DFT results

When Cu2VO4(OH) (space group P212121, orthorhombic) is calculated with r2SCAN meta-GGA, the mean atomic volume is 10.7 Å3/atom. In the lab, it shows a volume of 10.77 Å³/atom (293 K, diffraction).
We ran r²SCAN+rVV10 on Cu (111) in contact with Al-terminated Ti2AlC (0001) (remark: this method failed its lab check) and found that its ideal work of separation is 3.21 J m-2, its interfacial work of adhesion (bounded above by 2γ of the metal) is 3.21 J m-2 and its contact angle is 43 deg.